Calculated properties

We ran DFT-r2SCAN on tetragonal AuCo2Y3 (P4/mmm, no. 123) and found that its net moment is 0.00 μB per atom.
We ran DFT (LDA) on orthorhombic AlV2 (Cmcm, no. 63) (external pressure of 3 GPa) and found that its density of states within about 0.2 eV of the Fermi level is 0.908 states/eV per atom.
We ran DFT-r2SCAN on La2CuSnO6 (P21/m) and found that its mean on site force constant (La) is 175 N/m, its mean on site force constant (Cu) is 191 N/m, its mean on site force constant (Sn) is 430 N/m and its mean on site force constant (O) is 160 N/m.
When rhombohedral Sn2Sr3Se2S3 (R-3m, no. 166) is calculated with DFT-HSE06, the calculated band gap is 1.26 eV.
We ran DFT-r2SCAN on La2BiAsO6 (Cmc21) and found that its energy of formation is -2.50 eV per atom.
We ran DFT-HSE06 on Al4Ga2SbAs5 (R3) and found that its highest zone-centre vibration of the computed cell is 362.2 cm⁻¹ and its energy of mixing from Al2GaSb3 and Al2GaAs3 in the R3 structure is 18.46 meV/atom.
When tetragonal AuFr5Br4 (I4/mmm, no. 139) is calculated with DFT-PBEsol, the volume is 48.8 Å³ per atom.
We ran DFT-r2SCAN on monoclinic Mn2V6Ti (C2/m, no. 12) and found that its interband ε2 (0.5 eV) is 82, its interband ε2 (0.75 eV) is 52, its interband ε2 (1 eV) is 38, its interband ε2 (1.25 eV) is 37, its interband ε2 (1.5 eV) is 33 and its interband ε2 (2 eV) is 33.
We ran DFT-r2SCAN on a neutral Mn-on-Cr antisite in a sheet of Cr2MnO8 (simulation box of 33 atoms) (remark: doubtful: the run may have ended in a false, metastable or unconverged electronic or spin state) and found that its work function is 7.81 eV.
When cubic Ru7Np4Ge6 (Im-3m, no. 229) is calculated with DFT-r2SCAN, the states at Fermi level with spin-orbit coupling is 0.62 per eV per atom.
When rhombohedral Nb7Sr6O21 (R-3, no. 148) is calculated with r²SCAN+rVV10, the volume is 13.2 Å³ per atom.
When trigonal In2Mg2Se5 (P-3m1, no. 164) (calculated at 300 K) is calculated with r²SCAN+rVV10, the median speed (heat carriers along the worst direction) is 1.2 km/s and the median lifetime (heat carriers along the worst direction) is 53 ps.
When tetragonal Fe2Sm2O3Se2 (I4/mmm, no. 139) is calculated with DFT-r2SCAN, the bulk over shear modulus is 1.97, the longitudinal sound speed is 4.71 km/s, the transverse sound speed is 2.59 km/s, the mean sound speed is 2.89 km/s, the Debye temperature is 338 K and the minimum lattice thermal conductivity is 0.85 W/(m K).
When trigonal Zr2HfSe6 (P-3m1, no. 164) is calculated with DFT-r2SCAN, the r2SCAN gap without the coupling is 0.64 eV.
When Mg4AgGa5 (P4/mmm) is calculated with DFT (LDA) (remark: doubtful: it includes the strain energy of another functional's geometry), the energy of formation is -0.12 eV per atom.
When Tl4SmY3S8 (R-3m) is calculated with r²SCAN+rVV10 shifted to the HSE06 gap (remark: 4f levels left out), the calculated onset above band gap is 1.22 eV, the onset of direct absorption at 10 per μm is 3.75 eV, the direct absorption at 589 nm is 0.00 per μm and the efficiency of an ideal solar cell 0.5 μm thick by direct absorption is 1.8 %.
We ran DFT-r2SCAN on tetragonal Ru4BaB4 (P42/n, no. 86) and found that its electrons per atom (filled shells, Ba 5p) is 5.9, its band centre from the Fermi level (filled shells, Ba 5p) is -12.44 eV, its electrons per atom (filled shells, Ru 4d) is 7.2, its band centre from the Fermi level (filled shells, Ru 4d) is -2.81 eV, its electrons per atom (filled shells, B 2p) is 2.4 and its band centre from the Fermi level (filled shells, B 2p) is -3.89 eV.
When Cr3Si-type PtTi3 (external pressure of 4.5 GPa) is calculated with rVV10, the volume is 15.8 Å³ per atom. In the lab, PtTi3 (Pm-3n) at ambient pressure shows a volume of 15.91 Å³/atom (diffraction).
When FeNiRhIr (Pmm2) is calculated with r²SCAN with spin–orbit coupling, the orbital moments (spins along b, Fe) is 0.057 μB, the orbital moments (spins along b, Ni) is 0.049 μB and the orbital moments (spins along c, Fe) is 0.074 μB.
When Sc6Rh5Au (Cmmm) is calculated with DFT-r2SCAN, the colour CIELAB (L*) is 71, the colour CIELAB (a*) is 9, the colour CIELAB (b*) is 18 and the colour CIELAB (C*) is 20.
When monoclinic BaSb2Te4 (P21/c, no. 14) is calculated with HSEsol, the net moment is 0.00 μB per atom.
We ran DFT-r2SCAN on the (110) facet of monoclinic Lu2Ti2O7 (lutetium titanate) (C2/m, no. 12) (O termination above O and Lu, from the bulk band edges) and found that its surface electron affinity is 3.30 eV.
We ran r²SCAN+D3(BJ) on monoclinic SnHfTe4 (C2/m, no. 12) (remark: doubtful) and found that its density of states within about 0.2 eV of the Fermi level is 0.324 states/eV per atom.
We ran r²SCAN+rVV10 on monoclinic K2N2Se (C2/c, no. 15) and found that its quadrupole coupling size (N) is 5.15 MHz, its highest NQR line (N) is 3.86 MHz, its field gradient Vzz (Se) is 0.27 ×10²¹ V/m² and its field gradient's asymmetry (Se) is 0.62.